Formula & Symmetry & System & Method & Calculated energy gap [eV] & expt. \\
\hline
Bi2O3 & Fd-3m & - & DFT (r2SCAN) & 3.16 & Bi2O3 (α): band gap = 2.85 eV (indirect) \\
carbon & Fd$\bar{3}$m & +0.8% biaxial strain parallel to (001) & PBE0@PBE & 5.61 & unstrained C (diamond, Fd-3m): band gap = 5.45 eV (298 K) \\
Pt$_2$TeI$_2$ & I$\bar{4}$m2 & - & hybrid DFT (HSE06) & 1.25 & - \\
BAlN$_2$ & R3m & - & HSE06@PBE & 4.46 & - \\
MnLi$_2$TeO$_6$ & R3 & - & DFT (PBE) & 0.93 & - \\
YCo5P3 & Pnma & - & DFT (r2SCAN) & 0.00 & - \\
LiV4O8 & Cc & - & r2SCAN+U & 0.24 & - \\
TiZnCu$_2$Te$_4$ & I$\bar{4}$2m & - & hybrid DFT (HSE06) & 1.06 & - \\
hexagonal zinc telluride & P6$_3$mc & - & HSE06@PBE & 2.24 & ZnTe (P63mc): band gap = 2.3 eV (nanostructure, micro-photoluminescence of single nanowires at room temperature) \\
NbWSi4 & Cmmm & - & DFT-LDA & 0.00 & - \\
AgAl & P-3m1 & - & PBE+SOC & 0.00 & - \\
A15 SnMo$_3$ & Pm$\bar{3}$n & - & DFT (r2SCAN) & 0.00 & - \\
YP3O9 & Cc & - & r2SCAN0 & 8.84 & - \\
TlCs$_2$SbI$_6$ & Fm$\bar{3}$m & - & hybrid DFT (HSE06) & 1.38 & - \\
WLiK$_2$Sb$_3$O$_{12}$ & P312 & - & hybrid DFT (HSE06) & 3.20 & - \\
Rb6NaSbTe & Imm2 & - & DFT (r2SCAN) & 0.72 & - \\
wurtzite manganese(II) oxide & - & - & PBE0 & 2.68 & MnO (Fm-3m): band gap = 4.1 eV (powder, O K-edge x-ray emission and absorption) \\
InB$_7$N$_8$ & Cmm2 & at a pressure of 4 GPa & GFN1-xTB (tight binding) & 1.88 & - \\
Pt$_2$Sc & Fd$\bar{3}$m & - & DFT (PBEsol) & 0.00 & band gap = 0 eV (Laves, a metal, no gap) \\
PtK$_2$Te$_2$ & Immm & - & hybrid DFT (HSE06) & 1.52 & - \\
rocksalt cadmium oxide & - & +2.4% axial strain along [111] at fixed cross-section & DFT (PBE) & 0.00 & unstrained CdO (rocksalt, Fm-3m): band gap = 0.84 eV (300 K, indirect) \\
AuCaAsO$_4$ & Cmcm & - & DD-r2SCANH with spin-orbit coupling & 3.23 & - \\
cubic sodium sulfide & - & +2% biaxial strain parallel to (001) & HSE06@PBE & 3.35 & - \\
ceria (CeO2) & Fm-3m & +2% uniaxial strain along [111], other dimensions held & hybrid DFT (HSE06) & 3.51 & unstrained CeO2 (Fm-3m): band gap = 3.2 eV (bulk) \\
spinel magnesium orthosilicate & - & uniaxial [001] strain of +0.8% & HSE06@PBE & 6.89 & unstrained Mg2SiO4 (forsterite, olivine, Pnma): band gap = 8.8 eV (approximate) \\
Be$_5$Mg$_2$Se$_2$I$_{10}$ & P1 & - & hybrid DFT (HSE06) & 4.35 & - \\
β-lithium antimonide & - & +5.4% shear, axes [001] and [110] & GW (G₀W₀@LDA) & 1.15 & unstrained Li3Sb (β, Fm-3m): band gap = 1.25 eV \\
LuYP$_2$O$_8$ & I$\bar{4}$m2 & - & HSE06@PBE & 8.04 & - \\
CdAl2Se4 & R-3m & - & hybrid DFT (HSE06) & 1.48 & CdAl2Se4 (I-4): band gap = 3.08 eV (13 K, optical energy gap) \\
AuRbS & Cmcm & - & DFT (PBE) & 1.96 & - \\
rock-salt MgSe & Fm-3m & - & GW (G₀W₀@LDA) & 2.71 & MgSe (zinc blende, F-43m): band gap = 4.05 eV (300 K) \\
Tl$_3$SeCl & Cmcm & - & hybrid DFT (HSE06) & 0.51 & - \\